When aluminum nitride (AlN) is calculated with DFT (PBEsol), the Hill shear modulus is 119.3 GPa, the VRH Young's modulus is 299.0 GPa, the elastic stiffness coefficient c<sub>11</sub> is 379.9 GPa, the elastic stiffness coefficient c<sub>12</sub> is 137.3 GPa and the elastic stiffness coefficient c<sub>13</sub> is 107.3 GPa. Measurements on it find a shear modulus of 130.8 GPa, a Young's modulus of 340 GPa, a C11 of 411 GPa (wurtzite, single crystal, Brillouin scattering), a C12 of 148.5 GPa (single crystal, ultrasonic pulse-echo) and a C13 of 99 GPa. When CaAl2Si2-type As<sub>2</sub>BaCd<sub>2</sub> is calculated with PET-OMAD-S (machine-learned potential), the Hill shear modulus is 25.99 GPa, the VRH Young's modulus is 65.84 GPa, the elastic stiffness coefficient c<sub>11</sub> is 88.88 GPa, the elastic stiffness coefficient c<sub>12</sub> is 28.24 GPa, the elastic stiffness coefficient c<sub>13</sub> is 28.64 GPa and the elastic stiffness coefficient c<sub>33</sub> is 75.32 GPa. We ran DFT (PBEsol) on 2H-CuYO2 [P63/mmc] and found that its Hill shear modulus is 34.96 GPa, its VRH Young's modulus is 96.10 GPa, its elastic stiffness coefficient c<sub>11</sub> is 188.9 GPa, its elastic stiffness coefficient c<sub>12</sub> is 68.43 GPa and its elastic stiffness coefficient c<sub>13</sub> is 94.78 GPa. When Bi2S3 [R-3m] is calculated with PBE+D3(BJ), the Hill shear modulus is 24.27 GPa, the VRH Young's modulus is 60.10 GPa, the elastic stiffness coefficient c<sub>11</sub> is 95.45 GPa, the elastic stiffness coefficient c<sub>12</sub> is 27.06 GPa and the elastic stiffness coefficient c<sub>13</sub> is 22.02 GPa. Experimentally, Bi2S3 (Pnma) has a Young's modulus of 41.5 GPa. We ran PET-MAD-S 1.6 (machine-learned potential) on AlAs<sub>2</sub>Sc [#115] and found that its Hill shear modulus is 11.59 GPa, its VRH Young's modulus is 32.75 GPa, its elastic stiffness coefficient c<sub>11</sub> is 99.17 GPa, its elastic stiffness coefficient c<sub>12</sub> is 30.90 GPa, its elastic stiffness coefficient c<sub>13</sub> is 53.06 GPa and its elastic stiffness coefficient c<sub>33</sub> is 99.74 GPa. We ran PET-OMAD-S (machine-learned potential) on TlBiS2 [R-3m] and found that its Hill shear modulus is 21.75 GPa, its VRH Young's modulus is 55.84 GPa, its elastic stiffness coefficient c<sub>11</sub> is 77.82 GPa, its elastic stiffness coefficient c<sub>12</sub> is 23.85 GPa, its elastic stiffness coefficient c<sub>13</sub> is 31.89 GPa and its elastic stiffness coefficient c<sub>33</sub> is 57.88 GPa. We ran Stillinger-Weber (force field) on HgSSeZn [#160] and found that its Hill shear modulus is 25.45 GPa, its VRH Young's modulus is 67.94 GPa, its elastic stiffness coefficient c<sub>11</sub> is 100.4 GPa, its elastic stiffness coefficient c<sub>12</sub> is 51.11 GPa, its elastic stiffness coefficient c<sub>13</sub> is 49.22 GPa and its elastic stiffness coefficient c<sub>33</sub> is 116.7 GPa. We ran rev-vdW-DF2 on boron nitride (BN) [#42] (biaxial ε<sub>∥</sub> = +1.5%, (010) plane) and found that its Hill shear modulus is 91.46 GPa, its VRH Young's modulus is 218.5 GPa, its strain energy per atom is 12.86 meV/atom, its average in-plane stress (tensile positive) is 14.85 GPa and its Poisson's ratio (Hill) is 0.194. When BN (hexagonal, P63/mmc) is measured, the Young's modulus is 33.9 GPa (ceramic, 297 K, hot-pressed, 97% BN, perpendicular to molding pressure). When unstrained BN (cubic (c-BN), F-43m) is measured, the shear modulus is 405 GPa. When unstrained BN (cubic, F-43m) is measured, the Poisson's ratio is 0.15.